Simulation summary

compound  symmetry  theory  remark  result  measured
AgBe₂InTe₄  I4̄  HSE06  -  theoretical least direct gap 1.66 eV  -
CsAsSe₂  Pbca  HSE06  -  theoretical least direct gap 2.14 eV; theoretical band gap with spin-orbit coupling 1.98 eV  -
magnesium gallium selenide (MgGa₂Se₄)  R3̄m  HSE06  -  theoretical least direct gap 1.26 eV; theoretical band gap with spin-orbit coupling 1.12 eV; theoretical least direct gap with spin-orbit coupling 1.12 eV  band gap = 2.2 eV (290 K, optical absorption)
lead phosphate (Pb₃(PO₄)₂)  C2/c  HSE06  -  theoretical least direct gap 4.64 eV  -
Pb₃VCl₈  C222  HSE06  -  theoretical least direct gap 2.58 eV; theoretical band gap with spin-orbit coupling 1.79 eV  -
cobalt metaphosphate (CoP₂O₆)  C2/c  HSE06  -  theoretical least direct gap 4.89 eV  -
sodium triniobate (NaNb₃O₈)  Ibam  HSE06  -  theoretical least direct gap 3.85 eV  -
BaMg3TiN4  Cm  r²SCANh  -  theoretical least direct gap 3.59 eV; theoretical band gap with spin-orbit coupling 3.33 eV; density 4.19 g/cm³; energy above competing phases -10 meV/atom  -
K₃Tb₂TmSe₆  C2/m  r²SCAN+rVV10  4f levels left out  theoretical least direct gap 2.75 eV  -
K₂HgSi₄O₁₀  P1̄  r²SCAN  -  theoretical least direct gap 3.37 eV; theoretical band gap with spin-orbit coupling 3.33 eV  -
AlN  P3m1  HSE06  -  theoretical least direct gap 5.14 eV  AlN (F-43m): smallest direct gap = 5.93 eV (film, spectroscopic ellipsometry)
MnF4  I41/a  HSE06  -  theoretical least direct gap 4.26 eV  -
Cr4SiSe8  F-43m  HSE06  -  theoretical least direct gap 0.77 eV  -
Tb₂OS₂  P2₁/c  HSE06  4f levels left out  theoretical least direct gap 3.60 eV  -
Cs2LiCrH6  P-3m1  HSE06  -  theoretical least direct gap 4.80 eV  -
CsNaMoO4·2H2O  P212121  r²SCAN  -  theoretical least direct gap 5.14 eV  -
K₃YIn₂O₆  C2/m  HSE06  -  theoretical least direct gap 4.30 eV; theoretical band gap with spin-orbit coupling 4.07 eV  -
U(PO₄)(OH)  Cmce  HSE06  -  theoretical least direct gap 3.26 eV  -
potassium oxopentachloromolybdate(V) (K₂MoOCl₅)  I4mm  HSE06  -  theoretical least direct gap 3.04 eV  -
Mg₄ZnSe₅  Cmc2₁  HSEsol  -  theoretical least direct gap 3.27 eV; theoretical band gap with spin-orbit coupling 3.14 eV; density 3.68 g/cm³; energy above competing phases 28 meV/atom  -
V₅Se₄S₄  C2/m  HSE06  -  theoretical least direct gap 0.88 eV  -
Li₂ScInO₄  P2/m  HSE06  -  theoretical least direct gap 5.03 eV; theoretical band gap with spin-orbit coupling 5.03 eV  -
LiGaSiAs₂Te  Cc  HSE06  -  theoretical least direct gap 2.45 eV  -
KAg₂FeV₂O₈  P3̄  HSE06  -  theoretical least direct gap 3.21 eV  -